Calculated properties

[r²SCAN] sulvanite Cu₃VS₄: electronic part of the relative permittivity (εel) = 6.84, ionic dielectric constant ε_ion = 0.35, optical refractive index = 2.61, birefringence magnitude = 0.000, R (below Eg) = 0.200, clamped-ion polarisability = 24.5 Å³ per formula unit
[r2SCAN+rVV10] Li₆CaI₈ [Fm3̄m]: main component Vzz of the EFG tensor at Li = -0.007 ×10²¹ V/m², η of the EFG at Li = 0.88, abs(CQ) for Li = 0.0067 MHz, highest nuclear quadrupole resonance frequency of lithium = 0.0037 MHz, main component Vzz of the EFG tensor at Ca = 0.00 ×10²¹ V/m²
[HSE06+BSE] CaAgRhH6 [F-43m], +1.5% uniaxial strain along [001], other dimensions held: index of refraction n at a wavelength of 589 nm accounting for electron-hole attraction = 2.467
[r²SCAN] LiAuP₂ [Cc]: effective mass of holes normal to the (100) plane = 0.16 m_0, hole effective mass along [010] = 0.98 m_0, hole effective mass along [001] = 2.0 m_0
[r2SCAN+rVV10] rock-salt CaSe [Fm-3m], at 600 K: median mean free path of heat-carrying phonons = 17 nm, v_median of heat-carrying phonons = 2.7 km/s, median lifetime of heat-carrying phonons = 6.8 ps
[r²SCAN] Sc₈Ti₁₀N₂₁ [C2/m]: shear modulus = 148 GPa, tensile modulus = 358 GPa
[r2SCAN+rVV10] CsCeFeSe3 [Cmcm]: average net Bader charge per Cs atom = 0.81 e, average net Bader charge per Ce atom = 1.78 e, average net Bader charge per Fe atom = 0.84 e, average net Bader charge per Se atom = -1.14 e
[MACE-MPA-0 (machine-learned potential)] YScGe₂O₇ [C2], -2.4% biaxial strain in the (001) plane: lowest optical phonon frequency at Γ (imaginary shown as negative) = 61.53 1/cm
[r2SCAN+rVV10] Fr2NaBiBr6 [Fm-3m]: convex hull distance ΔE_hull = 1 meV per atom, mass per unit volume = 5.23 g cm⁻³, ΔHf (incl. SOC) = -1.507 eV atom⁻¹
[r²SCAN] NbTeO₅ [P1]: convex hull distance ΔE_hull = 51 meV per atom, atomisation energy per atom = 5.17 eV atom⁻¹, mass per unit volume = 5.70 g cm⁻³, ΔHf (incl. SOC) = -1.884 eV atom⁻¹
[optB88-vdW] Ba₂ZrSnO₆ [Fm3̄m], at 6 GPa: computed band gap Eg = 4.3 eV [measured: BaZr0.5Sn0.5O3 (alloy, Pm-3m) at ambient pressure: band gap = 4.2 eV (UV-vis diffuse reflectance at room temperature)]
[r²SCAN] ScZr₂Ni₄Ge₂Si₂ [Immm]: optical absorption per unit volume of a small spherical particle in water between 400 and 700 nm = 12 μm²/μm³, optical absorption per unit volume of a small spherical particle in water between 700 and 1350 nm = 4.0 μm²/μm³